Calculated properties

Formula; Space group; measured; Theory; Remark; Result
ordered Ba₀.₅Ca₀.₅ZnGe; No. 164; -; r²SCAN; -; "formation energy relative to the convex hull 0.0 meV/atom; cohesive energy of the solid 3.08 eV/atom; electronic density of states at the Fermi level N(E_F) 0.16 per eV per atom; bare linear specific-heat coefficient γ_b 1.11 mJ/(mol K²); density 5.15 g cm⁻³"
V₂MoCr; No. 44; -; r²SCAN; -; "formation energy relative to the convex hull 62 meV/atom; cohesive energy of the solid 4.63 eV/atom; electronic density of states at the Fermi level N(E_F) 0.67 per eV per atom; bare linear specific-heat coefficient γ_b 6.28 mJ/(mol K²); density 7.70 g cm⁻³"
pyrite-type SnO2; Pa-3; "SnO2 (P42/mnm): standard entropy = 49 J/(mol K) (298 K), heat capacity = 52.59 J/(mol K) (298.15 K, evaluated compilation); SnO2 (rutile, P42/mnm): highest zone-centre phonon = 779.2 cm⁻¹ (powder, Raman)"; harmonic phonons in HSE06 (as a correction to r²SCAN's); -; "vibrational entropy at 298 K (HSE06) 51.9 J/(mol K); isochoric phonon heat capacity at 298 K (harmonic, HSE06 hybrid functional) 54.9 J/(mol K); upper edge divided by lower edge of the lowest-frequency gap in the HSE06 phonon spectrum (set to 1 without a gap) 1.18; HSE06 highest zone-center phonon frequency without the non-analytical correction 670 1/cm; largest imaginary phonon frequency (HSE06, given as negative, 0 if none) 0 1/cm; minimum Γ-point optical mode frequency with the HSE06 hybrid functional (imaginary modes negative) 115 1/cm"
MnAgZn₄; No. 123; -; r²SCAN; -; "formation energy relative to the convex hull 36 meV/atom; cohesive energy of the solid 2.05 eV/atom; electronic density of states at the Fermi level N(E_F) 0.33 per eV per atom; bare linear specific-heat coefficient γ_b 4.74 mJ/(mol K²); density 8.03 g cm⁻³"
Ba₂Pt₄InBi₃; No. 115; -; r²SCAN+rVV10; -; "formation energy relative to the convex hull 31 meV/atom; cohesive energy of the solid 4.62 eV/atom; electronic density of states at the Fermi level N(E_F) 0.57 per eV per atom; bare linear specific-heat coefficient γ_b 13.3 mJ/(mol K²); density 11.7 g cm⁻³; formation energy with SOC -0.619 eV/atom"
RbLaSe₂; No. 166; -; PET-OMAD-S (machine-learned potential); -; "lowest zone-center optical phonon frequency (negative if imaginary) 69.56 1/cm; orientation-averaged linear thermal expansion coefficient α_L(300 K) 10.53 ppm/°C; overall Grueneisen parameter (T = 300 K) 0.870; constant-pressure heat capacity (Cp) at room temperature 98.72 J/(mol K); S(298.15 K) 186.08 J/(mol K)"
Zr₂CoGe; No. 11; -; r²SCAN; -; "formation energy relative to the convex hull 63 meV/atom; cohesive energy of the solid 5.59 eV/atom; electronic density of states at the Fermi level N(E_F) 0.85 per eV per atom; bare linear specific-heat coefficient γ_b 7.96 mJ/(mol K²); density 7.28 g cm⁻³"
La2Ga2Si; Cmcm; -; PBEsol, harmonic, at constant volume; -; PBEsol harmonic phonon heat capacity C_V at 298 K 118.5 J/(mol K)
CaGeTe₂; No. 6; -; r²SCAN+rVV10, harmonic; -; "r2SCAN first phonon gap ω_top/ω_bottom (no gap = 1) 1; r2SCAN-calculated energy of zero-point motion 21.6 meV/atom; DFT (r2SCAN) vibrational entropy at T = 298 K 172.0 J/(mol K)"
ordered BaAu₃Ge₀.₅Si₀.₅; No. 12; -; r²SCAN; -; "formation energy relative to the convex hull 64 meV/atom; cohesive energy of the solid 3.85 eV/atom; electronic density of states at the Fermi level N(E_F) 0.35 per eV per atom; bare linear specific-heat coefficient γ_b 4.10 mJ/(mol K²); density 10.79 g cm⁻³; formation energy with SOC -0.531 eV/atom"
V2Sn3Se10; C2/m; -; PBEsol+DMFT; -; electronic specific heat coefficient C_el/T 66.02 mJ/(mol K²)
RuNi2Cu; R3m; -; PBEsol+DMFT; -; electronic specific heat coefficient C_el/T 21.416 mJ/(mol K²)
CaY₂ZrO₆; No. 146; -; r²SCAN; -; "vibrational entropy at 50 K 10 J/(mol K); vibrational entropy at 100 K 43 J/(mol K); vibrational entropy at 200 K 126 J/(mol K); vibrational entropy at 298 K 198 J/(mol K); vibrational entropy at 600 K 352 J/(mol K); vibrational entropy at 1000 K 475 J/(mol K)"
rhombohedral Ni₃C; -; -; PBEsol+DMFT; -; electronic specific heat coefficient C_el/T 8.280 mJ/(mol K²)
Cs₄AgAu₃; No. 25; -; r²SCAN; -; "formation energy relative to the convex hull 18 meV/atom; cohesive energy of the solid 2.25 eV/atom; electronic density of states at the Fermi level N(E_F) 0.05 per eV per atom; bare linear specific-heat coefficient γ_b 0.88 mJ/(mol K²); density 6.22 g cm⁻³; formation energy with SOC -0.236 eV/atom"
Ca₂Pt₂P; No. 15; -; r²SCAN; -; "formation energy relative to the convex hull 104 meV/atom; cohesive energy of the solid 4.86 eV/atom; electronic density of states at the Fermi level N(E_F) 0.40 per eV per atom; bare linear specific-heat coefficient γ_b 4.75 mJ/(mol K²); density 8.34 g cm⁻³; formation energy with SOC -1.051 eV/atom"
Cs₄Au₆S₅; No. 157; -; r²SCAN+rVV10; -; "heat capacity at constant volume (50 K) 210 J/(mol K); heat capacity at constant volume (100 K) 274 J/(mol K); heat capacity at constant volume (200 K) 333 J/(mol K); heat capacity at constant volume (298 K) 352 J/(mol K); heat capacity at constant volume (600 K) 369 J/(mol K); heat capacity at constant volume (1000 K) 372 J/(mol K)"
Mg₃Y₃RhAgZn; No. 174; -; PBEsol+DMFT; -; electronic specific heat coefficient C_el/T 18.117 mJ/(mol K²)
Pd₆Ag₅S; No. 71; -; r²SCAN; -; "formation energy relative to the convex hull 48 meV/atom; cohesive energy of the solid 3.59 eV/atom; electronic density of states at the Fermi level N(E_F) 0.33 per eV per atom; bare linear specific-heat coefficient γ_b 9.5 mJ/(mol K²); density 10.55 g cm⁻³"
Nb₄Mo₂Ga₃C₃; No. 15; -; r²SCAN; -; "cohesive energy of the solid 6.15 eV/atom; electronic density of states at the Fermi level N(E_F) 0.45 per eV per atom; bare linear specific-heat coefficient γ_b 12.6 mJ/(mol K²); density 7.98 g cm⁻³"
La₅Au; No. 8; -; r²SCAN; -; "formation energy relative to the convex hull 42 meV/atom; cohesive energy of the solid 4.12 eV/atom; electronic density of states at the Fermi level N(E_F) 1.05 per eV per atom; bare linear specific-heat coefficient γ_b 14.88 mJ/(mol K²); density 7.12 g cm⁻³; formation energy with SOC -0.280 eV/atom"
MnCu2Au6; C2/m; -; r²SCAN; -; "formation energy relative to the convex hull 37 meV/atom; cohesive energy of the solid 3.60 eV/atom; electronic density of states at the Fermi level N(E_F) 0.29 per eV per atom; bare linear specific-heat coefficient γ_b 6.12 mJ/(mol K²); density 15.68 g cm⁻³; formation energy with SOC -0.108 eV/atom"
BaB6; Pm-3m; density = 4.35 g/cm³ (theoretical density); r²SCAN; -; "formation energy relative to the convex hull 0.0 meV/atom; cohesive energy of the solid 6.10 eV/atom; electronic density of states at the Fermi level N(E_F) 0.01 per eV per atom; bare linear specific-heat coefficient γ_b 0.14 mJ/(mol K²); density 4.32 g cm⁻³"
Ru2Si; Pnma; -; r²SCAN; -; "heat capacity at constant volume (50 K) 11.7 J/(mol K); heat capacity at constant volume (100 K) 35.7 J/(mol K); heat capacity at constant volume (200 K) 59.4 J/(mol K); heat capacity at constant volume (298 K) 66.9 J/(mol K); heat capacity at constant volume (600 K) 72.6 J/(mol K); heat capacity at constant volume (1000 K) 74.1 J/(mol K)"
V₆Mo₅Co; No. 71; -; r²SCAN; -; "formation energy relative to the convex hull 30 meV/atom; cohesive energy of the solid 5.19 eV/atom; electronic density of states at the Fermi level N(E_F) 0.60 per eV per atom; bare linear specific-heat coefficient γ_b 17.0 mJ/(mol K²); density 8.40 g cm⁻³"
TaPtSi; No. 62; -; r²SCAN; -; "formation energy relative to the convex hull 0.0 meV/atom; cohesive energy of the solid 6.86 eV/atom; electronic density of states at the Fermi level N(E_F) 0.48 per eV per atom; bare linear specific-heat coefficient γ_b 3.39 mJ/(mol K²); density 14.83 g cm⁻³; formation energy with SOC -0.742 eV/atom"
SrNiSiN; No. 129; -; PBEsol+DMFT; -; electronic specific heat coefficient C_el/T 3.084 mJ/(mol K²)
NiAl with 4 of 10 Ni atoms replaced by Ag; -; -; r²SCAN; it fails the test of stability; "relative formation volume -7.81 %; formation energy -0.389 eV/atom; energy with respect to the most stable combination of other phases 0.094 eV/atom"
YMg₂Ag₄Zn; No. 166; -; r²SCAN; -; "formation energy relative to the convex hull 105 meV/atom; cohesive energy of the solid 2.73 eV/atom; electronic density of states at the Fermi level N(E_F) 0.43 per eV per atom; bare linear specific-heat coefficient γ_b 8.16 mJ/(mol K²); density 6.82 g cm⁻³"
Sc₃In₃TiS₈; No. 166; -; r²SCAN; -; "formation energy relative to the convex hull 56 meV/atom; cohesive energy of the solid 4.68 eV/atom; electronic density of states at the Fermi level N(E_F) 0.02 per eV per atom; bare linear specific-heat coefficient γ_b 0.9 mJ/(mol K²); density 3.76 g cm⁻³"
SrGaTaO5; C2/c; -; r²SCAN; -; "vibrational entropy at 50 K 14.4 J/(mol K); vibrational entropy at 100 K 46.4 J/(mol K); vibrational entropy at 200 K 113.6 J/(mol K); vibrational entropy at 298 K 168.8 J/(mol K); vibrational entropy at 600 K 288.8 J/(mol K); vibrational entropy at 1000 K 385.6 J/(mol K)"
Sc₄Zr₅; No. 139; -; r²SCAN; -; "formation energy relative to the convex hull 78 meV/atom; cohesive energy of the solid 4.89 eV/atom; electronic density of states at the Fermi level N(E_F) 1.35 per eV per atom; bare linear specific-heat coefficient γ_b 28.62 mJ/(mol K²); density 4.96 g cm⁻³"